DFT results

We ran LAK on MoTi (space group Fd3̄m) and found that its DOS near EF (about ±0.2 eV) is 1.508 states/eV per atom and its mean Fermi speed is 3.856 10⁵ m/s.
We ran r²SCAN on Au₂SiY₃ (space group P4/mmm) (cell parameters taken from Y₃Au₂Ga) and found that its DOS near EF (about ±0.2 eV) is 0.608 states/eV per atom, its unscreened plasma energy averaged over polarisation directions is 4.331 eV, its unscreened plasma energy in the basal plane is 4.640 eV, its ωp ∥ c is 3.635 eV, its direction-averaged ρλ is 15.81 10⁻¹⁶ Ω m² and its (ρλ)_ab is 13.34 10⁻¹⁶ Ω m².
When CInTiV (space group P6̄m2) is calculated with vdW-DF3-opt2, the DOS near EF (about ±0.2 eV) is 0.647 states/eV per atom.
When RuGa2Al6 (space group P-62m) is calculated with MGGAC, the DOS near EF (about ±0.2 eV) is 0.217 states/eV per atom.
In experiments on CrN (orthorhombic antiferromagnetic, Pnma), the ordered moment is 2.36 μB (for Cr, neutron diffraction). When CrN (space group P6̄2m) is calculated with HSE06, the DOS near EF (about ±0.2 eV) is 0.265 states/eV per atom, the electron spin polarization in an energy window around EF is 48.25 % and the largest local spin magnetic moment μ_spin is 1.605 μB.
When L12 TiPd3 (space group Pm-3m) (+3% uniaxial strain along [111]) is calculated with r²SCAN (remark: doubtful: the average over energy may be far from the value at the Fermi level itself, and can even change the other way), the DOS near EF (about ±0.2 eV) is 0.544 states/eV per atom and the mean Fermi speed is 2.199 10⁵ m/s.
We ran GGA-PBEsol on Ga₃Mg₂Ru (space group R3̄m) (under biaxial strain of -3% in the (0001) plane) and found that its DOS near EF (about ±0.2 eV) is 0.360 states/eV per atom, its strain energy is 18.01 meV per atom and its average of the two in-plane principal stresses (tension taken as positive) is -6.286 GPa.
When As₃La₆P (space group Cm) (under uniaxial strain of +1.5% in the [100] direction, other dimensions fixed) is calculated with GGA-PBEsol, the DOS near EF (about ±0.2 eV) is 0.901 states/eV per atom, the strain energy is 1.280 meV per atom and the applied uniaxial stress (σ > 0 for tension) is 0.799 GPa.
We ran r²SCAN on Ag₂Hf₅Ta (space group P4̄m2) (+2.4% uniaxial deformation along [001]) and found that its DOS near EF (about ±0.2 eV) is 0.869 states/eV per atom, its strain energy is 7.751 meV per atom and its applied uniaxial stress (σ > 0 for tension) is 5.113 GPa.
When Al₂CoGa (space group Cmcm) is calculated with HSE06, the DOS near EF (about ±0.2 eV) is 0.225 states/eV per atom.
When C₃Ga₂Hf₅ (space group R3̄m) is calculated with mBEEF, the DOS near EF (about ±0.2 eV) is 0.253 states/eV per atom.
When As₂Ir₂Rb (space group I4/mmm) is calculated with r²SCAN, the DOS near EF (about ±0.2 eV) is 0.257 states/eV per atom.
We ran rev-vdW-DF2 on Nb4B2SnTe (space group P-6m2) (+2.4% uniaxial strain along [11-20]) and found that its DOS near EF (about ±0.2 eV) is 0.402 states/eV per atom, its strain energy is 4.858 meV per atom and its applied uniaxial stress (σ > 0 for tension) is 4.136 GPa.
When Cs₂F₅NbORb (space group I4mm) is calculated with HISS (remark: doubtful: the average over energy may be far from the value at the Fermi level itself, and can even change the other way), the DOS near EF (about ±0.2 eV) is 0.552 states/eV per atom.
When Zr2InN (space group P63/mmc) (+6.75% shear strain between [0001] and [1-100]) is calculated with MS-B86bl, the DOS near EF (about ±0.2 eV) is 0.407 states/eV per atom.
We ran LDA on Pd₃Ti₄W (space group P4/mmm) and found that its DOS near EF (about ±0.2 eV) is 1.241 states/eV per atom.